SevenNet-l3i5 (machine-learned potential) predicts that PdBi2 (space group Pa-3) has a volume of 26.3 Å3/atom. In experiments on PdBi2 (I4/mmm), the volume is 24.46 Å³/atom (diffraction).

DFT-LDA predicts that SrPb4Se2S3 (space group Immm) (remark: doubtful: it includes the strain energy of another functional's geometry) has a formation energy of -0.87 eV atom⁻¹.

r2SCAN+U and HSE06 predicts that Mg14NiMnO16 (space group Pmmm) has an ε(0) of 10.3.

r2SCAN+rVV10 with HSE06 band edges predicts that a H_i center in Rb3Pr3P4S16 (space group P-1) (optimal growth conditions for forming the defect) has a ΔEf(q = +1) with the Fermi energy at the VBM of -0.22 eV, a ΔEf(q = 0) with the Fermi energy at the VBM of 1.98 eV and a ΔEf(q = -1) with the Fermi energy at the VBM of 3.73 eV.